crystal; symmetry; system; method; remark; result; measured
Ba2InReO6; Fm-3m; -; DFT-r2SCAN; -; "unsigned on-site spin magnetic moment (Re, w/ SOC) 0.91 μ_B; net spin magnetic moment including spin–orbit interaction 1.94 μB per formula unit"; -
FeC₂N₂S₂; #2; -; rVV10; -; maximum local spin moment 1.648 μ_B; FeC2N2S2 (C2/m): ordered moment = 4.95 μB (for Fe, 10 K, neutron powder diffraction)
VIrGe; #216; -; DFT-r2SCAN; -; "first-order pressure coefficient of the electronic gap -2.9 meV/GPa; calculated volume deformation potential of the band gap aV 0.59 eV; calculated logarithmic volume derivative of the minimum direct bandgap -1.04 eV; bulk modulus (K) 205 GPa"; -
Nb₂FePt; #123; -; DFT-r2SCAN; -; "net magnetization 0.27 T; P(EF) 28 %"; -
CuHg3O4; P-4; temperature: 300; Boltzmann equation in r²SCAN+U; without scattering by spins; "r2SCAN+U direction-averaged lattice thermal conductivity κL at room temperature 1.63 W/m-K; lattice thermal conductivity along the least conductive direction at room temperature (BTE, r2SCAN+U) 0.69 W/m-K; ratio of maximum to minimum directional lattice thermal conductivity at room temperature from the Boltzmann transport equation with r2SCAN+U 3.05"; -
pyrite-type GeN2; Pa-3; -; TASK; -; calculated direct gap Eg,dir 3.828 eV; -
monoclinic Y₂GeO₅(20-1) deposited on cubic CaF₂(110); -; -; r²SCAN+rVV10 with HSE06 band edges; -; "valence band step from CaF₂ to Y₂GeO₅ 2.85 eV; conduction band step from CaF₂ to Y₂GeO₅ -0.78 eV"; -
SrS3; P-421m; -; DFT-HSE06; -; calculated Eg 2.6 eV; -
Co₅NiGa₆; #65; -; DFT-r2SCAN; -; "Co 3d PDOS per atom integrated over occupied states 8.0; normalized first moment of the occupied Co 3d projected density of states about EF -1.99 eV; Ni 3d PDOS per atom integrated over occupied states 8.9; normalized first moment of the occupied Ni 3d projected density of states about EF -2.38 eV; Ga 4s PDOS per atom integrated over occupied states 1.0; normalized first moment of the occupied Ga 4s projected density of states about EF -7.90 eV"; -
Ge in place of Si at the interface of C49-TiSi2(021) on Si(110); -; 1.19×10¹⁴ per cm²; DFT-HSE06; "an idealized interface; the same calculation in r2SCAN failed its lab check"; "barrier height for electrons (ΦB,n) 0.55 eV; hole Schottky barrier height 0.60 eV"; -
beta′-molybdenum trioxide; -; Ta on the Mo site (TaMo); r²SCAN, against HSE06's band edges; -; "donor depth below Ec 1.59 eV; acceptor ionisation energy (EA − EV) 1.24 eV; trap depth of the deepest defect level, relative to the nearest band edge 1.24 eV"; -
Mn₂Ni₃Ga; #12; double counting: fixed, bands: r2scan, kelvin: 600; r²SCAN+DMFT at 600 K with a fixed double counting, paramagnetic; -; "gap in the paramagnetic DMFT spectral function 0.0 eV; max. long-lived local moment mz (DMFT, PM phase) 3.50 μ_B; max. local √⟨m_z²⟩ (DMFT) 3.67 μ_B"; -
P63/mmc WSe2(0001) on F-43m InP(111)B, fit 2; -; -; r²SCAN+rVV10 with HSE06 band edges; -; "valence band step from InP to WSe₂ -0.310 eV; conduction band step from InP to WSe₂ -0.277 eV"; -
C₁₂H₂₂CoO₆; #2; -; r²SCAN+rVV10; -; hole effective mass along a 21 mₑ; -
P63/mmc MoSe2(0001) on I-42d CuBS2(101), fit 3; -; -; r²SCAN+rVV10; -; "work of separation W_sep 0.449 J m⁻²; minimum distance across the interface d_min 2.46 Å; interface dipole -0.312 eV"; -
Ag₄HfTe₄; #121; -; r²SCAN+rVV10; -; "mean onsite force constant of the silver atoms 56 N/m; mean onsite force constant of the hafnium atoms 191 N/m; mean onsite force constant of the tellurium atoms 119 N/m"; -
hcp Fe; P63/mmc; -1.5% biaxial strain in the (11-20) plane; DFT (LDA); -; "density of states N(E) averaged over approximately EF ± 0.2 eV 1.091 states/eV per atom; average vF 4.044 10⁵ m/s; energy difference ΔE with respect to the unstrained lattice 10.22 meV atom⁻¹; average in-plane stress (tensile positive) -11.63 GPa"; -
BaB₃C₁₂N₃H; #174; -; DFT-r2SCAN; -; K0 129 GPa; -
alpha-TiPt; -; sheared by +2.25% between the [100] and [010] axes; BEEF-vdW; -; lowest q = 0 optical phonon frequency ν_opt (minus sign if imaginary) 64.80 cm-1; -
Sr3Ti2NbO9; P-3m1; -; r²SCAN+U; -; "stiffness matrix element C11 330 GPa; stiffness matrix element C12 110 GPa; stiffness matrix element C13 118 GPa; stiffness matrix element C33 322 GPa; stiffness matrix element C44 118 GPa; stiffness matrix element C14 -10.7 GPa"; -
Ba2Y2LiAg3; I4mm; -1.5% uniaxial strain along [001]; DFT-HSE06; -; lowest q = 0 optical phonon frequency ν_opt (minus sign if imaginary) 46.06 cm-1; -
NpCmPo₆; #38; -; r²SCAN+rVV10; -; formation enthalpy -0.8 eV per atom; -
EuMg₂Sb₂; #164; -; r²SCAN+rVV10; -; K0 44 GPa; -
SrPd₃In₂; #191; neutral Pd monovacancy (VPd); r²SCAN with the RPA's correction; -; RPA-corrected E_f(V_Pd) 1.62 eV; -
RbLiCdO₂; #12; -; DFT-HSE06; -; calculated Eg 2.6 eV; -
Rb4TlCl5; I4/m; -; r²SCAN+rVV10; -; "mean Bader charge on rubidium atoms 0.85 e; mean Bader charge on thallium atoms 0.72 e; mean Bader charge on chlorine atoms -0.82 e"; -
C8H14O4; P1; +1% biaxial strain in the (010) plane, other dimensions held; r²SCAN+D3(BJ); doubtful; directionally averaged hole effective mass (harmonic mean) 3.946 mₑ; -
PbZrSi2O7; C2; -; MS2; -; conduction-band effective mass 1.11 mₑ; -
Ba₄PbSe₅; #79; -; r²SCAN+rVV10; -; "m* of holes parallel to the (001) plane 5.3 mₑ; hole effective mass along the c axis 0.77 mₑ"; -
Ti₅Sn₂N₃; #166; -; DFT-r2SCAN; -; "Ti 3d projected DOS at the Fermi level (states/eV per Ti atom) 1.10; Sn 5s projected DOS at the Fermi level (states/eV per Sn atom) 0.050; Sn 5p projected DOS at the Fermi level (states/eV per Sn atom) 0.19; N 2p projected DOS at the Fermi level (states/eV per N atom) 0.15"; -
K₂HgGeSe₄; #121; -; DFT-r2SCAN; -; calculated direct gap Eg,dir 1.926 eV; -
FeCoSb₄; #10; -; DFT-r2SCAN; -; formation enthalpy 0.0 eV per atom; -